Simulation summary

DFT-r2SCAN run on cubic FeCo₂Ni (space group F4̄3m) finished: density = 8.64 g/cm³, energy above competing phases = 133 meV/atom, cohesive energy = 4.68 eV/atom, states at Fermi level = 1.45 per eV per atom
DFT-r2SCAN run on B2 HfCo finished: density = 12.39 g/cm³, energy above competing phases = -169 meV/atom, cohesive energy = 5.96 eV/atom, states at Fermi level = 0.38 per eV per atom
r²SCAN+rVV10 run on Si₀.₅₈Al₀.₄₂O₁.₁₃₁N₀.₄₄ glass (remark: a learned potential made the glass) finished: density = 2.87 g/cm³
r²SCAN+rVV10 run on monoclinic RuNF₂ (space group C2/c) finished: density = 5.25 g/cm³, energy above competing phases = -104 meV/atom, cohesive energy = 4.68 eV/atom
r²SCAN+rVV10 run on monoclinic Nb₂SiO₇ (space group C2) finished: density = 4.50 g/cm³, energy above competing phases = 47 meV/atom, cohesive energy = 6.75 eV/atom
DFT-r2SCAN run on YAuAl2 (space group Cmcm) finished: density = 7.31 g/cm³, energy above competing phases = 16 meV/atom, cohesive energy = 4.41 eV/atom, states at Fermi level = 0.26 per eV per atom
DFT-PBEsol run on tetragonal SrMg₂AgSi (space group I4mm) finished: density = 3.926 g/cm³, mean distance to the nearest neighbour = 2.768 Å, lattice constant a = 4.415 Å, lattice constant c = 11.81 Å, mean distance from the Sr site to its 16 nearest neighbours = 3.528 Å
r²SCAN+rVV10 run on monoclinic CsAgMoS₄ (space group P2) finished: density = 3.56 g/cm³, energy above competing phases = 128 meV/atom, cohesive energy = 3.89 eV/atom
DFT-r2SCAN run on tetragonal CaZrMn₄Si₄ (space group P4/mmm) finished: density = 5.03 g/cm³, energy above competing phases = 44 meV/atom, cohesive energy = 4.45 eV/atom, states at Fermi level = 0.36 per eV per atom
DFT-r2SCAN run on cubic Fe₃PtC (space group Pm3̄m) finished: density = 10.78 g/cm³, energy above competing phases = 189 meV/atom, cohesive energy = 5.44 eV/atom, states at Fermi level = 0.63 per eV per atom
r²SCAN+rVV10 run on monoclinic Y₂MnBBi (space group P2) finished: density = 6.98 g/cm³, energy above competing phases = 68 meV/atom, cohesive energy = 4.83 eV/atom, states at Fermi level = 0.43 per eV per atom
r²SCAN+rVV10 run on trigonal Mo₃Se₄S₂ (space group P3m1) finished: density = 6.05 g/cm³
r²SCAN+rVV10 run on (SiO₂)₀.₇₀₇(Li₂O)₀.₁₀₅(MgO)₀.₁₈₈ glass (remark: a learned potential made the glass) finished: density = 2.429 g/cm³, Young's modulus = 73.420 GPa, mean coordination of the cations = 4.058, mean bond length = 1.767 Å, formation energy = -2.895 eV/atom
DFT-r2SCAN run on HfNi2Al5 (space group I4/mmm) finished: density = 6.26 g/cm³, energy above competing phases = 13 meV/atom, cohesive energy = 4.78 eV/atom, states at Fermi level = 0.28 per eV per atom
DFT-r2SCAN run on cubic magnesium monosulfide (space group F4̄3m) finished: density = 2.06 g/cm³, energy above competing phases = 31 meV/atom, cohesive energy = 3.98 eV/atom; vs measured: MgS (Fm-3m): density = 2.68 g/cm³ (pycnometry), cohesive energy = 4 eV per atom (from formation heats)
DFT-PBEsol run on cubic AlYMg₂ (space group Fm3̄m) finished: density = 3.171 g/cm³, mean distance to the nearest neighbour = 3.036 Å, lattice constant a = 7.011 Å, mean distance from the Mg site to its 8 nearest neighbours = 3.036 Å
DFT-r2SCAN run on monoclinic K₂InGaS₄ (space group C2), m/n superlattice, m = 1, n = 1 finished: density = 2.460 g/cm³, mean distance to the nearest neighbour = 2.527 Å, lattice constant a = 12.15 Å, lattice constant b = 7.229 Å, lattice constant c = 6.312 Å, β of the conventional cell = 107.8 °
DFT-r2SCAN run on cubic Pt₇Ga (space group Fm3̄m) finished: density = 19.67 g/cm³, energy above competing phases = 14 meV/atom, cohesive energy = 5.55 eV/atom, states at Fermi level = 1.25 per eV per atom
DFT-r2SCAN run on Sr2AgAuPd2Si4 (space group C222) finished: density = 6.972 g/cm³, mean distance to the nearest neighbour = 2.641 Å, lattice constant a = 6.192 Å, lattice constant b = 10.01 Å, lattice constant c = 6.187 Å, mean distance from the Pd site to its 4 nearest neighbours = 2.546 Å
DFT-r2SCAN run on FeB-type zirconium monogermanide finished: density = 7.23 g/cm³, energy above competing phases = -25 meV/atom, states at Fermi level = 0.17 per eV per atom
HSEsol run on cubic germanium(II) telluride (space group F4̄3m) finished: density = 4.53 g/cm³; vs measured: GeTe (R3m): density = 6.14 g/cm³
DFT-r2SCAN run on rhombohedral Ba₂CaSnTe₄ (space group R3̄m) finished: density = 5.13 g/cm³, energy above competing phases = 49 meV/atom, cohesive energy = 3.87 eV/atom
r²SCAN+D3(BJ) run on merenskyite (palladium ditelluride) finished: density = 8.238 g/cm³, mean distance to the nearest neighbour = 2.710 Å, lattice constant a = 4.048 Å, lattice constant c = 5.137 Å, mean distance from the Te site to its 3 nearest neighbours = 2.710 Å; vs measured: density = 8.33 g/cm³ (Cd(OH)2 (C6) type, single crystal, pycnometry), a = 4.03, c = 5.12 Å
DFT-r2SCAN run on rhombohedral CaMg₄Sn₂ (space group R3̄m) finished: density = 3.60 g/cm³, energy above competing phases = 97 meV/atom, cohesive energy = 2.50 eV/atom, states at Fermi level = 0.27 per eV per atom
a learned potential run on Ge₂₃Si₁₃Te₄₂.₂Se₂₁.₈ glass (at.%) finished: density = 4.520 g/cm³, number density = 29.772 atoms/nm³, mean coordination = 2.744
DFT-r2SCAN run on RbBaSb (space group Pnma) finished: density = 4.15 g/cm³, energy above competing phases = 6 meV/atom, cohesive energy = 2.77 eV/atom
r²SCAN+D4 run on Sc2ZrC2Bi2 (space group R-3m) finished: density = 7.43 g/cm³, energy above competing phases = 123 meV/atom, states at Fermi level = 0.51 per eV per atom
DFT-r2SCAN run on monoclinic TiWN₃ (space group C2/m) finished: density = 9.26 g/cm³, cohesive energy = 6.43 eV/atom, states at Fermi level = 0.17 per eV per atom
DFT-r2SCAN run on trigonal Nb₃Fe₈Al (space group P3m1) finished: density = 7.79 g/cm³, energy above competing phases = 42 meV/atom, cohesive energy = 5.09 eV/atom, states at Fermi level = 0.76 per eV per atom
DFT-r2SCAN run on hexagonal W₂Be₂C₃ (space group P6₃/mmc) finished: density = 11.46 g/cm³, energy above competing phases = 11 meV/atom, cohesive energy = 6.84 eV/atom, states at Fermi level = 0.07 per eV per atom
DFT-r2SCAN run on tetragonal Sc₄GeSe₃ (space group I4/mmm) finished: density = 4.95 g/cm³, energy above competing phases = -2 meV/atom, cohesive energy = 5.11 eV/atom, states at Fermi level = 0.41 per eV per atom
DFT-r2SCAN run on Cu3Au-type Pd₃Sn, -3% isotropic strain within the (001) plane finished: density = 11.66 g/cm³, mean distance to the nearest neighbour = 2.745 Å, shortest distance from Sn to its first shell of neighbours = 2.745 Å, longest distance from Sn to its first shell of neighbours = 2.838 Å, strain normal to the (001) plane = 3.465 %